compound & symmetry & system & experiment & functional & result \\
\hline
Ba$_2$CuMn$_2$F$_{14}$ & C2/c & - & - & hybrid DFT (HSE06) & calculated least direct gap 3.85 eV \\
AlI$_2$Cl & Cm & - & - & hybrid DFT (HSE06) & calculated least direct gap 3.45 eV; calculated band gap with spin-orbit coupling 3.31 eV; calculated least direct gap with spin-orbit coupling 3.35 eV \\
BaSnTe2 & P21/c & - & - & r2SCAN+rVV10 & calculated least direct gap 1.73 eV; calculated band gap with spin-orbit coupling 1.53 eV \\
AgCuZnSiTe$_4$ & I$\bar{4}$ & - & - & hybrid DFT (HSE06) & calculated least direct gap 0.99 eV; calculated band gap with spin-orbit coupling 0.75 eV; calculated least direct gap with spin-orbit coupling 0.75 eV \\
C$_2$H$_7$N$_4$NaO$_2$ & Pnma & - & - & hybrid DFT (HSE06) & calculated least direct gap 6.36 eV; calculated band gap with spin-orbit coupling 6.36 eV \\
magnesium aluminium oxide spinel & Fd$\bar{3}$m & - & - & hybrid DFT (HSE06) & calculated least direct gap 7.19 eV \\
Zn$_2$Mo$_3$O$_8$ & P6$_3$mc & - & smallest direct gap = 1.9 eV (single crystal, photoelectrochemical photocurrent spectrum), band gap = 1.55 eV (single crystal, photoelectrochemical photocurrent spectrum) & GW (G0W0@r2SCAN) & calculated least direct gap 2.93 eV; quasiparticle weight at valence top 0.76; quasiparticle weight at conduction bottom 0.74; calculated band gap with spin-orbit coupling 2.90 eV; calculated least direct gap with spin-orbit coupling 2.93 eV \\
Bi(HF)(BF$_4$)$_2$F & P2$_1$/m & - & - & hybrid DFT (HSE06) & calculated least direct gap 7.69 eV; calculated band gap with spin-orbit coupling 5.92 eV; calculated least direct gap with spin-orbit coupling 5.94 eV \\
Ba$_2$Sc$_2$O$_5$ & Pbam & - & - & hybrid DFT (HSE06) & calculated least direct gap 4.34 eV; density 5.26 g/cm³; energy above competing phases 17 meV/atom \\
lithium decahydrodecaborate & P6$_4$22 & - & - & hybrid DFT (HSE06) & calculated least direct gap 6.04 eV; calculated band gap with spin-orbit coupling 6.01 eV \\
Tl$_2$NiO$_4$ & Ima2 & - & - & hybrid DFT (HSE06) & calculated least direct gap 0.99 eV; calculated band gap with spin-orbit coupling 0.84 eV \\
C$_{14}$H$_{12}$Cl$_3$N$_5$Os & C2/c & - & - & hybrid DFT (HSE06) & calculated least direct gap 2.78 eV; calculated band gap with spin-orbit coupling 2.75 eV; calculated least direct gap with spin-orbit coupling 2.75 eV \\
RhSbSe & Pmn2$_1$ & - & - & hybrid DFT (HSE06) & calculated least direct gap 1.26 eV; calculated band gap with spin-orbit coupling 0.00 eV \\
CsYTe$_3$O$_8$ & R$\bar{3}$ & on the r2SCAN structure & - & evGW0 & calculated least direct gap 5.61 eV \\
Ba$_3$AlO$_4$F & Pnma & - & - & DFT (r2SCAN) & calculated least direct gap 4.83 eV \\
strontium hexafluoroarsenate & P$\bar{4}$m2 & - & - & HSE06+D3 & calculated least direct gap 8.27 eV; calculated band gap with spin-orbit coupling 8.25 eV; density 3.40 g/cm³; energy above competing phases 21 meV/atom \\
As$_2$Te$_2$Se & P2$_1$/c & - & - & hybrid DFT (HSE06) & calculated least direct gap 1.80 eV \\
Li$_3$GeF$_7$ & Cm & - & - & hybrid DFT (HSE06) & calculated least direct gap 8.06 eV; calculated band gap with spin-orbit coupling 8.01 eV \\
NH4AsO2 & P21/c & - & - & r2SCAN+rVV10 & calculated least direct gap 4.28 eV \\
Rb$_6$NiSi$_2$O$_8$ & P$\bar{1}$ & - & - & hybrid DFT (HSE06) & calculated least direct gap 4.37 eV; calculated band gap with spin-orbit coupling 4.34 eV \\
FeAlCr2O6 & R3 & - & - & r2SCAN+U & calculated least direct gap 2.38 eV \\
AgBiTeSe & P6$_3$mc & - & - & r2SCAN+rVV10 & calculated least direct gap 1.04 eV; calculated band gap with spin-orbit coupling 0.31 eV \\
Mg$_2$Al$_2$Po$_5$ & P$\bar{3}$m1 & - & - & hybrid DFT (HSE06) & calculated least direct gap 0.26 eV \\
NaLiCeS$_3$ & P2$_1$/m & - & - & hybrid DFT (HSE06) & calculated least direct gap 2.23 eV; calculated band gap with spin-orbit coupling 1.99 eV \\
Ac$_2$MoSbO$_8$ & P$\bar{1}$ & - & - & hybrid DFT (HSE06) & calculated least direct gap 2.78 eV \\
indium oxide fluoride & Pmmn & - & - & hybrid DFT (HSE06) & calculated least direct gap 3.34 eV \\
InSnBr$_2$Cl & Imm2 & - & - & hybrid DFT (HSE06) & calculated least direct gap 1.09 eV \\
Li4V2O7 & P212121 & - & - & hybrid DFT (HSE06) & calculated least direct gap 5.16 eV \\
Cs$_3$KPb$_4$ & Cmcm & - & - & DFT (r2SCAN) & calculated least direct gap 0.82 eV; calculated band gap with spin-orbit coupling 0.57 eV \\
Rb$_3$TcH$_8$ & I$\bar{4}$2m & - & - & hybrid DFT (HSE06) & calculated least direct gap 3.59 eV; calculated band gap with spin-orbit coupling 3.49 eV \\
CuMg$_3$O$_4$ & Cmmm & - & - & DFT (r2SCAN) & calculated least direct gap 0.57 eV \\
Na$_2$In$_2$GeSe$_6$ & Cc & - & optical gap = 2.47 eV (at an unstated temperature) & r2SCAN+rVV10 & calculated least direct gap 1.83 eV \\